Values from experiment

## NaO2 (β, pyrite type, Pa-3, 12 atoms per cell)
Experimental results
unit-cell volume: 166 Å³

## Yb2Mn2O7 (Fd-3m, Z = 8, powder, X-ray diffraction)
Experimental results
unit-cell volume: 948 Å³

## GdCuSeO (P4/nmm, Z = 2, powder X-ray diffraction)
Experimental results
unit-cell volume: 134 Å³

## Mo6PbI14 (Pn-3, 84 atoms per cell, diffraction)
Experimental results
unit-cell volume: 3000 Å³